{"compound": "Zr2Au6In", "space_group": "C2/m", "method": "r2SCAN", "energy above the hull (EAH) [meV per atom]": 32, "cohesive energy (E_coh) [eV per atom]": 4.30, "density of states at the Fermi energy [per eV per atom]": 0.29, "unenhanced Sommerfeld coefficient γ [mJ/(mol K²)]": 6.21, "volumetric mass density [g/cm³]": 14.49, "formation energy with SOC [eV per atom]": -0.512}
{"compound": "La2InTe", "space_group": "Cmcm", "method": "r2SCAN, quasi-harmonic to first order, at constant pressure, with the electrons' part, if any", "r2SCAN isobaric heat capacity at 300 K [J/(mol K)]": 101.2}
{"compound": "double perovskite RuLa2LiO6", "method": "r2SCAN", "phonon entropy at 50 K [J/(mol K)]": 16, "phonon entropy at 100 K [J/(mol K)]": 56, "phonon entropy at 200 K [J/(mol K)]": 141, "phonon entropy at 298 K [J/(mol K)]": 214, "phonon entropy at 600 K [J/(mol K)]": 368, "phonon entropy at 1000 K [J/(mol K)]": 490}
{"compound": "Co3GeSb5", "space_group": "P2/m", "method": "r2SCAN", "energy above the hull (EAH) [meV per atom]": 99, "cohesive energy (E_coh) [eV per atom]": 3.45, "density of states at the Fermi energy [per eV per atom]": 0.11, "unenhanced Sommerfeld coefficient γ [mJ/(mol K²)]": 2.43, "volumetric mass density [g/cm³]": 8.16, "formation energy with SOC [eV per atom]": -0.027}
{"compound": "Pd4TiHf", "space_group": "C2/m", "method": "r2SCAN", "energy above the hull (EAH) [meV per atom]": 44, "cohesive energy (E_coh) [eV per atom]": 5.30, "density of states at the Fermi energy [per eV per atom]": 0.50, "unenhanced Sommerfeld coefficient γ [mJ/(mol K²)]": 7.08, "volumetric mass density [g/cm³]": 11.28, "formation energy with SOC [eV per atom]": -0.728}
{"compound": "MgSiO3 post-perovskite", "space_group": "Cmcm", "method": "r2SCAN, harmonic, at constant volume", "isochoric heat capacity at 298 K from r2SCAN harmonic lattice dynamics [J/(mol K)]": 80.0, "observed": "MgSiO3 (I): heat capacity = 81.927 J/(mol K) (single crystal, 298.15 K)"}
{"compound": "AuK2AsS4", "space_group": "P2_1/m", "method": "r2SCAN+rVV10", "phonon entropy at 50 K [J/(mol K)]": 55.2, "phonon entropy at 100 K [J/(mol K)]": 126.4, "phonon entropy at 200 K [J/(mol K)]": 228.8, "phonon entropy at 298 K [J/(mol K)]": 299.2, "phonon entropy at 600 K [J/(mol K)]": 432.8, "phonon entropy at 1000 K [J/(mol K)]": 532.8}
{"compound": "Zn4MgO5", "space_group": "P3m1", "method": "harmonic phonons in HSE06 (as a correction to r2SCAN's)", "vibrational entropy at 298 K (HSE06) [J/(mol K)]": 202, "lattice heat capacity at 298 K from HSE06 harmonic phonons [J/(mol K)]": 195, "first phononic band gap edge ratio ω_top/ω_bottom from HSE06 (1 when there is no gap)": 1, "highest Γ-point phonon frequency without LO-TO splitting (HSE06) [cm-1]": 654, "wavenumber of the largest imaginary mode at the HSE06 level (written as negative, 0 if absent) [cm-1]": 0, "lowest zone-center optical phonon frequency (HSE06, imaginary shown as negative) [cm-1]": 37}
{"compound": "BaIn2Sb2", "space_group": "R-3m", "method": "r2SCAN+rVV10", "energy above the hull (EAH) [meV per atom]": 0.0, "cohesive energy (E_coh) [eV per atom]": 3.28, "density of states at the Fermi energy [per eV per atom]": 0.004, "unenhanced Sommerfeld coefficient γ [mJ/(mol K²)]": 0.045, "volumetric mass density [g/cm³]": 5.74, "formation energy with SOC [eV per atom]": -0.662}
{"compound": "orthorhombic RuB2", "method": "PBEsol+DMFT", "Sommerfeld parameter γ [mJ/(mol K²)]": 1.458, "observed": "Sommerfeld coefficient = 1.65 mJ/(mol K²) (from 0.085 to 3 K, from the heat capacity, on a polycrystal)"}
{"compound": "Sr2NiPtZn6", "space_group": "Fm-3m", "method": "r2SCAN", "energy above the hull (EAH) [meV per atom]": 79, "cohesive energy (E_coh) [eV per atom]": 2.61, "density of states at the Fermi energy [per eV per atom]": 0.31, "unenhanced Sommerfeld coefficient γ [mJ/(mol K²)]": 7.3, "volumetric mass density [g/cm³]": 6.48, "formation energy with SOC [eV per atom]": -0.334}
{"compound": "Sr6CdHfB6O18", "space_group": "R-3", "method": "r2SCAN", "phonon entropy at 50 K [J/(mol K)]": 51, "phonon entropy at 100 K [J/(mol K)]": 186, "phonon entropy at 200 K [J/(mol K)]": 438, "phonon entropy at 298 K [J/(mol K)]": 637, "phonon entropy at 600 K [J/(mol K)]": 1072, "phonon entropy at 1000 K [J/(mol K)]": 1443}
{"compound": "PaIn2Ba3O9", "space_group": "P-3m1", "method": "r2SCAN", "energy above the hull (EAH) [meV per atom]": 44, "cohesive energy (E_coh) [eV per atom]": 5.62, "density of states at the Fermi energy [per eV per atom]": 0.33, "unenhanced Sommerfeld coefficient γ [mJ/(mol K²)]": 11.9, "volumetric mass density [g/cm³]": 7.16, "formation energy with SOC [eV per atom]": -2.777}
{"compound": "Ta2Ti2N3", "space_group": "Fmmm", "method": "PBEsol+DMFT", "Sommerfeld parameter γ [mJ/(mol K²)]": 9.380}
{"compound": "NaCl-type NpP", "method": "r2SCAN", "energy above the hull (EAH) [meV per atom]": 0.0, "cohesive energy (E_coh) [eV per atom]": 5.37, "density of states at the Fermi energy [per eV per atom]": 0.35, "unenhanced Sommerfeld coefficient γ [mJ/(mol K²)]": 1.64, "volumetric mass density [g/cm³]": 9.32, "formation energy with SOC [eV per atom]": -1.451}
{"compound": "cubic double perovskite TaAlSr2O6", "method": "r2SCAN", "average atomic volume at 300 K [A^3/atom]": 11.94, "density ρ at T = 300 K [g/cm³]": 6.67, "static bulk modulus B0 [GPa]": 188, "bulk modulus at 0 K [GPa]": 184, "bulk modulus at 300 K [GPa]": 181, "Cp at 300 K [J/(mol K)]": 196}
{"compound": "Au3O2(CO3)2", "space_group": "P21/c", "method": "r2SCAN", "heat capacity Cv at 50 K [J/(mol K)]": 53, "heat capacity Cv at 100 K [J/(mol K)]": 107, "heat capacity Cv at 200 K [J/(mol K)]": 174, "heat capacity Cv at 298 K [J/(mol K)]": 214, "heat capacity Cv at 600 K [J/(mol K)]": 277, "heat capacity Cv at 1000 K [J/(mol K)]": 303}
{"compound": "NbRbO3", "space_group": "P4mm", "method": "r2SCAN", "phonon entropy at 50 K [J/(mol K)]": 13.5, "phonon entropy at 100 K [J/(mol K)]": 40.0, "phonon entropy at 200 K [J/(mol K)]": 87.0, "phonon entropy at 298 K [J/(mol K)]": 124.0, "phonon entropy at 600 K [J/(mol K)]": 200.5, "phonon entropy at 1000 K [J/(mol K)]": 261.5}
{"compound": "CoSc2As", "space_group": "Amm2", "system": "ε_biax = -1.2% in the (010) plane", "method": "PBEsol+DMFT", "Sommerfeld parameter γ [mJ/(mol K²)]": 10.476}
{"compound": "CoIr8", "space_group": "I4/mmm", "method": "PBEsol+DMFT", "Sommerfeld parameter γ [mJ/(mol K²)]": 22.923}
{"compound": "VCo2Zn", "space_group": "I4/mmm", "method": "PBEsol+DMFT", "Sommerfeld parameter γ [mJ/(mol K²)]": 17.372}
{"compound": "CuNi", "space_group": "Pmma", "method": "r2SCAN", "energy above the hull (EAH) [meV per atom]": 83, "cohesive energy (E_coh) [eV per atom]": 4.19, "density of states at the Fermi energy [per eV per atom]": 0.83, "unenhanced Sommerfeld coefficient γ [mJ/(mol K²)]": 3.90, "volumetric mass density [g/cm³]": 9.28}
{"compound": "GaPtScSi", "space_group": "Amm2", "method": "r2SCAN", "energy above the hull (EAH) [meV per atom]": 62, "cohesive energy (E_coh) [eV per atom]": 5.21, "density of states at the Fermi energy [per eV per atom]": 0.27, "unenhanced Sommerfeld coefficient γ [mJ/(mol K²)]": 2.56, "volumetric mass density [g/cm³]": 8.68, "formation energy with SOC [eV per atom]": -0.904}
{"compound": "Ni3Fe", "space_group": "Imm2", "method": "r2SCAN", "energy above the hull (EAH) [meV per atom]": 102, "cohesive energy (E_coh) [eV per atom]": 4.68, "density of states at the Fermi energy [per eV per atom]": 1.05, "unenhanced Sommerfeld coefficient γ [mJ/(mol K²)]": 9.92, "volumetric mass density [g/cm³]": 8.87}
{"compound": "Mn3Ti2Ge", "space_group": "R-3m", "method": "r2SCAN", "energy above the hull (EAH) [meV per atom]": 79, "cohesive energy (E_coh) [eV per atom]": 4.09, "density of states at the Fermi energy [per eV per atom]": 0.63, "unenhanced Sommerfeld coefficient γ [mJ/(mol K²)]": 9.00, "volumetric mass density [g/cm³]": 6.47}
{"compound": "Al2Cu3AgCo2", "space_group": "R3m", "method": "PBEsol+DMFT", "Sommerfeld parameter γ [mJ/(mol K²)]": 20.752}
{"compound": "Ce2PdGa10", "space_group": "I4/mmm", "method": "r2SCAN", "energy above the hull (EAH) [meV per atom]": 0.0, "cohesive energy (E_coh) [eV per atom]": 3.66, "density of states at the Fermi energy [per eV per atom]": 0.28, "unenhanced Sommerfeld coefficient γ [mJ/(mol K²)]": 8.7, "volumetric mass density [g/cm³]": 7.19}
{"compound": "Bi5K11O12", "space_group": "Cm", "system": "element: Bi", "method": "a learned potential, harmonic, at constant volume, without any electrons' part, on a structure that the potential relaxed and DFT didn't", "harmonic heat capacity at 298 K by a learned potential [J/(mol K)]": 622}
{"compound": "CuAs2O6", "space_group": "C2/m", "method": "r2SCAN", "phonon entropy at 50 K [J/(mol K)]": 6.3, "phonon entropy at 100 K [J/(mol K)]": 27.0, "phonon entropy at 200 K [J/(mol K)]": 81.9, "phonon entropy at 298 K [J/(mol K)]": 135.0, "phonon entropy at 600 K [J/(mol K)]": 261.9, "phonon entropy at 1000 K [J/(mol K)]": 369.0}
{"compound": "AlPt4Sc2Si", "space_group": "Amm2", "method": "r2SCAN", "energy above the hull (EAH) [meV per atom]": 42, "cohesive energy (E_coh) [eV per atom]": 6.09, "density of states at the Fermi energy [per eV per atom]": 0.27, "unenhanced Sommerfeld coefficient γ [mJ/(mol K²)]": 5.12, "volumetric mass density [g/cm³]": 11.92, "formation energy with SOC [eV per atom]": -1.191}
{"compound": "TaVCB", "space_group": "P-6m2", "system": "lattice fixed to that of VTaCN", "method": "PBEsol+DMFT", "Sommerfeld parameter γ [mJ/(mol K²)]": 3.496}
{"compound": "PtMg3Y3Si2", "space_group": "P-62m", "method": "r2SCAN", "energy above the hull (EAH) [meV per atom]": 0.0, "cohesive energy (E_coh) [eV per atom]": 4.45, "density of states at the Fermi energy [per eV per atom]": 0.32, "unenhanced Sommerfeld coefficient γ [mJ/(mol K²)]": 6.75, "volumetric mass density [g/cm³]": 5.10, "formation energy with SOC [eV per atom]": -0.830}